Simulation summary

Within r²SCAN+rVV10 shifted to the HSE06 gap, C18H12Br2S4 in P2_1/c is found to have a calculated absorption onset relative to the band gap of 0.24 eV, a threshold energy for direct absorption of 10 per micrometer of 2.50 eV and an α_dir(589 nm) of 0.00 per μm.

TiCoGe in Pnma (double counting: fixed, bands: pbesol, kelvin: 600) was studied in PBEsol+DMFT at 600 K with a fixed double counting, where its relative DMFT spectral weight of the magnetic ions at the poorer gap edge (taken as 0 for no gap or a gap set by a wide band) equals 0.00 %.

Within r2SCAN, CdZn4O5 in R3m (remark: without LO-TO splitting) is found to have a highest phonon wavenumber at q = 0 (without LO–TO splitting) of 586 cm^-1.

Within SevenNet-l3i5 (machine-learned potential), MgAg6Al in P4/mmm is found to have a G_Hill of 17.43 GPa, a Young's modulus E in the Hill approximation of 49.04 GPa, a second-order elastic constant C11 of 116.1 GPa, a second-order elastic constant C12 of 68.22 GPa, a second-order elastic constant C13 of 78.86 GPa and a second-order elastic constant C33 of 102.9 GPa.

Within r2SCAN, the (10-10) surface of YNiSn in P-62m (ending in Sn over Ni) is found to have a work function of 4.56 eV.

SrUO2N in I4/mcm was studied in r2SCAN, where its V/N equals 15.5 Å3/atom.

Rb2ZnGeSe4 in I-42m (-2% biaxial strain in the (100) plane) was studied in DD-RSH-CAM, where its calculated VBM–CBM gap equals 3.34 eV.

Within r²SCAN with HSE06 band edges, N vacancy in Ba4B2ON4 in Cmce (remark: further charges may be stable) is found to have a zero-phonon line for hole capture in charge state 0 of 3.17 eV, a lattice reorganization energy λ (h⁺ capture, initial q = 0) of 0.85 eV, an avg. phonon energy (h⁺ capture at q = 0) of 56 meV, a classical activation energy for non-radiative capture of a hole by the defect with charge 0 of 1.57 eV, a peak emission energy Eem for hole capture at charge 0 (if radiative) of 2.31 eV and a FWHM at 300 K of the luminescence from hole capture by a centre of charge 0 of 0.58 eV.

Within r²SCAN+rVV10, GaSiAs in Imm2 is found to have a bulk elastic modulus of 80 GPa.

Within r2SCAN, SrRh3Si2 in Imma is found to have a C44 of 93.7 GPa, a C55 of 81.9 GPa and a C66 of 73.8 GPa.

Within r2SCAN, MgHfBi in Fmmm is found to have a calculated VBM–CBM gap of 0.00 eV.

Fm-3m DyH2(110) on P63mc GaN(11-20), fit 3 was studied in r²SCAN+rVV10 with HSE06 band edges (remark: this method failed a lab check: a barrier's change between two metals on one substrate; 4f levels left out), where its barrier height ΦBn equals 0.752 eV and its barrier height ΦBp equals 2.45 eV.

Within r²SCAN+rVV10, CaAl2Si2-type BaMg2As2 in P-3m1 is found to have a shear elastic modulus of 37.4 GPa, a modulus of elasticity of 90.1 GPa, a negative ratio of transverse to axial strain of 0.20, a mass per unit volume of 4.17 g/cm³, a bulk modulus of 50.8 GPa and an A^U of 0.22.

CuTa2(P2O7)3 in P21/c was studied in r²SCAN+U, where its VBM offset between the two spin channels equals 0.48 eV and its conduction band edge splitting ΔEc between spin channels equals 0.64 eV.

Within HSE06, CaRh3GaGe in P-6m2 is found to have a calculated VBM–CBM gap of 0.00 eV.

Within r²SCAN+rVV10, Si2SeS3 in Cm (remark: without LO-TO splitting) is found to have a highest phonon wavenumber at q = 0 (without LO–TO splitting) of 604 cm^-1.

SrZn2AsN in Cmcm was studied in r2SCAN, where its N 2p orbital occupancy per atom equals 4.9 and its mean energy of the filled nitrogen 2p states measured from the valence band edge equals -2.21 eV.

Within HSE06, potassium manganese phosphate in P-1 is found to have an electronic part of the relative permittivity (εel) of 2.46, a real part of the refractive index of 1.57, a linear birefringence of 0.025, a reflectivity below the band gap of 0.049 and an electronic polarizability of 8.21 Å³ per formula unit.

Within r2SCAN, Ti8N5 in P-4m2 is found to have a bulk elastic modulus of 220 GPa.

CaLaBiFeO6 in Pc (at 300 K) was studied in r²SCAN+U, where its median mean free path of heat-carrying phonons equals 18 nm, its median speed of heat-carrying phonons equals 2.6 km/s and its median relaxation time τ of the heat carriers equals 5.1 ps.

BaHf15O31 in P1 was studied in HSE06, where its calculated band gap in the presence of spin-orbit coupling equals 4.91 eV.

Within r2SCAN, the (100) surface plane of Sc2SnS5 in C2/m is found to have a surface energy γ of 0.25 J m-2.

ErRh2Si2 in I4/mmm was studied in r2SCAN, where its bulk elastic modulus equals 171 GPa.

Within r²SCAN with HSE06 band edges, a nitrogen-on-oxygen substitution in Na2UO2(P2O7) in Pna2_1 (site 4a at 0.04 0.53 0.78) is found to have an ε(1+/0) − Ev of 0.29 eV, an Ec − ε(1+/0) of 4.02 eV, an ε(0/1-) − Ev of 2.09 eV and an Ec − ε(0/1-) of 2.22 eV.

Within r²SCAN + SOC, Lu2MgGe2 in P4/mbm (remark: The undoped crystal's own electrons and holes change the coefficient by 10 μV/K or more up to 10²¹ per cm³ at 300 K, up to 10²¹ at 600 K and up to 10²¹ at 900 K, and the second set's often at heavier doping and lower temperature too. Those values hang on the overlap, and on giving electrons and holes the same relaxation time. r2SCAN can close a real gap. HSE06 gives these bands no gap) is found to have a thermoelectric power of the undoped crystal parallel to the a axis at 300 K of 6 μV K⁻¹, a thermoelectric power of the undoped crystal parallel to the a axis at 600 K of 12 μV K⁻¹, a thermoelectric power of the undoped crystal parallel to the a axis at 900 K of 18 μV K⁻¹, an undoped c-axis Seebeck coefficient at 300 K of -1 μV K⁻¹, an undoped c-axis Seebeck coefficient at 600 K of -3 μV K⁻¹ and an undoped c-axis Seebeck coefficient at 900 K of -5 μV K⁻¹.

Within PBEsol, the (110) surface plane of CsCl-type LiTl (12.1 Å film) (remark: doubtful) is found to have a surface energy γ of 0.55 J m-2.

Within r2SCAN, MgPt7Sb2P2 in I4/mmm is found to have a formation enthalpy of -0.61 eV per atom.

Within r²SCAN+rVV10 with HSE06 band edges, Er on Cd's site in CdAl4Sb4S in R3m (remark: further charges may be stable; 4f levels left out) is found to have an ε(1+/1-) − Ev of 1.30 eV and an Ec − ε(1+/1-) of 0.04 eV.

SrMgAg2Si2 in C2/m was studied in PBEsol, where its unit-cell edge length a equals 7.568 Å, its b lattice parameter equals 4.371 Å, its cell length c equals 7.306 Å, its mass per unit volume equals 5.274 g/cm³, its average distance from each atom to its closest neighbor equals 2.708 Å and its mean interatomic distance between silver and its 7 nearest neighbouring atoms equals 2.717 Å.

An iron-on-dysprosium substitution in dysprosium(III) oxide in P-3m1 was studied in HSE06 (remark: 4f levels left out), where its ε(1+/0) − Ev equals 0.33 eV, its Ec − ε(1+/0) equals 5.42 eV, its ε(0/1-) − Ev equals 2.53 eV, its Ec − ε(0/1-) equals 3.22 eV, its ε(1-/2-) − Ev equals 5.07 eV and its Ec − ε(1-/2-) equals 0.68 eV.

Within DD-RSH-CAM, a carbon-on-selenium substitution in chalcopyrite copper aluminium diselenide (3.12% C) is found to have a calculated largest gap near EF of 2.031 eV and a highest spin magnetic moment among all atomic sites of 0.017 Bohr magnetons. Experiment gives undoped CuAlSe2 (chalcopyrite, I-42d) a band gap of 2.7 eV (direct).

Within HSEsol, α-vanadia in Pmmn is found to have a calculated Eg^dir of 3.92 eV, a mass per unit volume of 3.41 g/cm³ and an energy relative to the most stable decomposition products of -32 meV atom⁻¹. In experiments on it, the smallest direct gap is 2.3 eV (powder, diffuse reflectance) and the density is 3.36 g/cm³ (293 K).